Simulation summary

In experiments on BaTe (Fm-3m), the bulk modulus is 29.4 GPa (high-pressure x-ray diffraction). When rock salt barium telluride is calculated with PBEsol, the B0 is 32 GPa.

We ran PBEsol on chalcopyrite ZnSnAs2 (I-42d) and found that its B0 is 61 GPa.

We ran PBE on ordered Ta0.75Nb0.25 (Fm-3m) and found that its B0 is 192 GPa.

When Ba2PdUO6 (C2/m) is calculated with r2SCAN+rVV10, the B0 is 97 GPa.

We ran PBEsol on ScIn2GaN4 (R-3m) and found that its B0 is 197 GPa.

When TaNbC2 (P4/mmm) is calculated with PBEsol, the B0 is 333 GPa.

When LaRuAgP2 (P4/nmm) (treated as non-magnetic) is calculated with r²SCAN, the B0 is 95 GPa.

We ran PBEsol on NiAs-type titanium arsenide and found that its B0 is 127 GPa.

We ran r2SCAN+rVV10 on CaPdF6 (R-3) and found that its B0 is 32 GPa.

In experiments on Cu (Fm-3m), the bulk modulus is 142 GPa (0 K). We ran PBEsol on fcc copper and found that its B0 is 165 GPa.

We ran r²SCAN on TiNbCu2 (Pmmm) and found that its B0 is 154 GPa.

As measured, Hf0.5Ti0.5O2 (columbite-type (alpha-PbO2), disordered cations, Pbcn) has a bulk modulus of 147 GPa (ceramic, 300 K, high-pressure x-ray diffraction). When ordered Hf0.5Ti0.5O2 (P21) is calculated with r²SCAN, the B0 is 205 GPa.